Within r²SCAN, Pt2Sn3 [P63/mmc] is found to have a G of 35 GPa and a Young's modulus E of 96 GPa.
Within r2SCAN+rVV10, cadmium sulphate [No. 148] is found to have a V/N of 12.4 Å³ per atom. In experiments on CdSO4 (Pmn21), the volume is 12.12 Å³/atom (diffraction).
Within r2SCAN+rVV10, SrZnSnSe<sub>4</sub> [No. 40] is found to have a total magnetic moment per atom of 0.00 μB per atom.
Within r²SCAN, Hf<sub>2</sub>ZnC [No. 63] is found to have a ρ of 11.53 g/cm3, an atomization energy per atom of 6.14 eV per atom and a N(E<sub>F</sub>) of 0.36 per eV per atom.
InAuPdSn [No. 156] was studied in r²SCAN, where its electronic density of states near the Fermi level (within about 0.2 eV) equals 0.482 states/eV per atom, its average v<sub>F</sub> equals 8.330 10⁵ m/s, its isotropically averaged Drude plasma energy equals 7.137 eV, its Drude plasma frequency for light polarized in the basal plane equals 7.697 eV, its Drude plasma energy ħω_p along the c axis equals 5.859 eV and its product of resistivity and electron mean free path, averaged over directions equals 9.553 10⁻¹⁶ Ω m².
Within r²SCAN, KY5Ag4O10 [R-3m] is found to have a V/N of 16.4 Å³ per atom.
Within PBE, Cs2KAlSb2 [Ibam] is found to have a ρ of 3.72 g/cm3, a formation energy with respect to competing phases of -44 meV per atom and an atomization energy per atom of 2.32 eV per atom.
GdBiAl2O6 [R3] was studied in r²SCAN, where its formation energy from the elements equals -2.90 eV per atom.
Within r²SCAN, lanthanum tantalate [No. 141] is found to have a ρ of 6.42 g/cm3, a formation energy with respect to competing phases of 98 meV per atom and an atomization energy per atom of 7.30 eV per atom.
Within PET-OMAD-S (machine-learned potential), laurite (ruthenium disulphide) is found to have a v<sub>L</sub> (polycrystal) of 7.247 km/s, an aggregate shear-wave velocity V<sub>S</sub> of 4.349 km/s and a Debye temperature Θ<sub>D</sub> from the average sound velocity of 587.9 K.
HgZn<sub>4</sub>Te<sub>5</sub> [No. 82] (temperature: 300, bands: hse06, carriers: electrons, doping: 19) was studied in strained cells' stresses (r2SCAN+rVV10), where its longitudinal modulus M passed to AMSET equals 80 GPa.
I6Mg2Th [P3m1] was studied in r2SCAN+rVV10, where its ρ equals 5.48 g/cm3, its formation energy with respect to competing phases equals 4 meV per atom and its atomization energy per atom equals 3.31 eV per atom.
B2 TiZn was studied in r²SCAN, where its ρ equals 6.18 g/cm3, its formation energy with respect to competing phases equals 33 meV per atom, its atomization energy per atom equals 3.31 eV per atom and its N(E<sub>F</sub>) equals 0.23 per eV per atom.
NiHfCl<sub>6</sub> [No. 148] was studied in r2SCAN+U, where its bulk elastic modulus equals 31 GPa.
SnSe–SnS alloy (35% SnS) doped with Ag to 10^17 cm⁻³ and grown at 360 °C at anion share 1 was studied in VASP (PBEsol with hybrid band edges), where its log10 of the p-type carrier density in 1/cm³ equals 18.46, its log10 of the compensating charge concentration in cm⁻³ equals 12.63, its log10 of the solid solubility limit in atoms/cm³ equals 18.59 and its dopant supersaturation equals -0.228 eV.
Pb substituting for Al in wurtzite AlN [P63mc] (under +1% of biaxial strain in the (0001) plane, 6.25% Pb) was studied in PBE+rVV10L, where its total spin magnetic moment of the cell equals 0.973 μB and its maximum site-projected spin moment equals 0.159 μB.
Within WC, a neutral interstitial H atom in NiPtF<sub>6</sub> [No. 148] (supercell of 32 atoms) is found to have a total spin magnetic moment of the cell of 7 μB and a maximum site-projected spin moment of 1.570 μB.
Within PW91, Cd substituting for In (next to 1 As and 3 P) in In3GaP3As [Pmm2] (16.7% Cd) is found to have a calculated largest gap near E<sub>F</sub> of 0.396 eV and a calculated HOMO-LUMO gap of 0.000 eV.
Within PET-MAD-S 1.6 (machine-learned potential), Li2PdH2 [I4/mmm] is found to have a V/N of 9.8 Å³ per atom.
fluorite-type mercury(II) fluoride was studied in PBEsol, where its lowest ω<sub>opt</sub>(Γ) (< 0 if imaginary) equals 192.8 1/cm.
MnCu [P4/nmm] was studied in r2SCAN+rVV10, where its maximum on-site magnetic moment equals 3.67 μB, its saturation magnetic polarisation J<sub>s</sub> equals 0.00 T, its magnitude of the spin polarization at the Fermi level equals 0.0 % and its energy change from FM to the most stable non-FM ordering equals -255 meV per magnetic atom.
ScGaAl<sub>3</sub> [No. 65] was studied in PBEsol, where its calculated electronic band gap equals 0.00 eV.
CaLa2VO6 [P21/c] (double counting: following, kelvin: 1200) was studied in PBEsol+DMFT at 1200 K, where its minimum of the magnetic-ion character at the VBM and at the CBM (DMFT, 0 if gapless or if the gap is set by a wide band) equals 78 %.
cesium auride [No. 221] (-3.6% uniaxial strain parallel to [001]) was studied in MACE-MPA-0 (machine-learned potential), where its strain energy equals 2.836 meV per atom and its σ<sub>uniaxial</sub> (tensile > 0) equals -0.608 GPa.
Within r2SCAN, of the electrons alone, at long wavelengths, LiScS<sub>2</sub> [No. 65] is found to have a RI of 2.624 and a Δn of 0.098.
WMo<sub>4</sub>B<sub>3</sub> [No. 140] was studied in PBE, where its ρ equals 10.46 g/cm3, its formation energy with respect to competing phases equals 45 meV per atom, its atomization energy per atom equals 6.89 eV per atom and its N(E<sub>F</sub>) equals 0.50 per eV per atom.
Sr<sub>2</sub>ZnGe<sub>2</sub>O<sub>7</sub> [No. 113] was studied in r2SCANh, where its total magnetic moment per atom equals 0.00 μB per atom.
Within PBEsol, dolomite (CaMgC<sub>2</sub>O<sub>6</sub>) (at a pressure of 12 GPa) is found to have a lowest ω<sub>opt</sub>(Γ) (< 0 if imaginary) of 116.7 1/cm.
Within HSE06, bismuth sodium titanate [No. 26] is found to have a calculated minimum direct energy gap of 3.85 eV and a calculated band-gap energy (incl. SOC) of 3.68 eV. Experiment gives Na0.5Bi0.5TiO3 (alloy, R3c) an optical gap of 3.03 eV (ceramic, UV-visible) and an optical gap of 3.03 eV (ceramic, direct-gap Tauc plot, UV-visible Tauc plot).
perovskite calcium hafnate was studied in r2SCAN+rVV10, where its formation energy from the elements equals -3.71 eV per atom. In the lab, it shows a formation enthalpy of -425.1 kcal/mol (298 K).
Within r2SCAN+rVV10, cesium chromium trichloride [No. 221] is found to have a V/N of 25.0 Å³ per atom. In the lab, CsCrCl3 (P63mc) shows a volume of 28.38 Å³/atom (diffraction).
Na<sub>3</sub>H(OH)<sub>2</sub> [No. 44] was studied in r²SCAN, where its V/N equals 10.9 Å³ per atom.